Simulation summary

formula	space group	case	functional	remark	result	measured
clinopyroxene NaScGe2O6	-	-	r2SCAN	-	field gradient Vzz (Na) 1.18 ×10²¹ V/m²; field gradient's asymmetry (Na) 0.22; quadrupole coupling size (Na) 2.96 MHz; highest NQR line (Na) 1.49 MHz; field gradient Vzz (Sc) -1.10 ×10²¹ V/m²; field gradient's asymmetry (Sc) 0.46	-
YIrB	P6_3mc	-	r2SCAN	-	formation energy -0.73 eV per atom	-
TaMoRuCo4Rh	Amm2	under uniaxial strain of -3% in the [100] direction	HSE06	-	density of states within about 0.2 eV of the Fermi level 0.406 states/eV per atom; energy relative to the unstrained cell 15.70 meV/atom; uniaxial stress, positive in tension -14.10 GPa	-
H4SnNCl3	R3	under 4.5 GPa pressure	HSE06+D3	without LO-TO splitting	highest zone-center phonon frequency 3455 cm⁻¹	-
AgMgF3	R-3c	-	HSE06	-	electronic permittivity 2.45; refractive index 1.56; birefringence 0.002; reflectance below the gap 0.048; electronic polarisability 4.63 Å³ per formula unit	-
SrO	Pm-3m	-	r2SCAN	-	volume 14.9 Å³ per atom	SrO (Fm-3m): volume = 17.01 Å³/atom (diffraction)
4H-NbSe2	-	-	r2SCAN+rVV10	-	interband ε2 (0.5 eV) 0.10; interband ε2 (0.75 eV) 0.27; interband ε2 (1 eV) 4.9; interband ε2 (1.25 eV) 4.2; interband ε2 (1.5 eV) 8.5; interband ε2 (2 eV) 5.6	-
SrAg2GaSn	Imm2	Mössbauer signal from 119Sn nuclei	r2SCAN	-	isomer shift against CaSnO3 or SnO2 (Sn) 1.96 mm/s; quadrupole splitting (Sn) 0.65 mm/s; field gradient Vzz (Sn) -7.56 ×10²¹ V/m²; field gradient's asymmetry (Sn) 0.48	-